At the PBE level, rutile chromium dioxide shows a volume of 10 A^3/atom. When it is measured, the volume is 9.50 Å³/atom (diffraction). According to PBE, L12 trinickel silicide has a volume of 11 A^3/atom. At the r2SCAN level, Ba8Co8O23 [Amm2] shows a volume of 14 A^3/atom. According to r2SCAN, AlB2-type ytterbium disilicide has a volume of 18 A^3/atom. According to r2SCAN+U, Cl6CrK2 [I4/mmm, tetragonal] has a volume of 25 A^3/atom. According to r2SCAN, C2TiW [P-6m2, hexagonal] has a volume of 11 A^3/atom. At the PET-MAD-S 1.6 (machine-learned potential) level, Al2CuTi [P3m1, trigonal] shows a volume of 15 A^3/atom. At the r2SCAN level, lithium antimonate [Pnna, orthorhombic] shows a volume of 11 A^3/atom. In experiments on it, the volume is 10.78 Å³/atom (diffraction). At the PET-OMAD-S (machine-learned potential) level, Ga3As2Sb [I-4m2] shows a volume of 25 A^3/atom. At the PBEsol level, AlInN2 [R3m, rhombohedral] (-1.6% equibiaxial strain in (0001)) shows a volume of 13 A^3/atom. According to r2SCAN, B2BeHMn6 [Fmmm, orthorhombic] has a volume of 9 A^3/atom. At the r2SCAN+rVV10 level, mercury(II) bromide iodide [P212121, orthorhombic] shows a volume of 35 A^3/atom.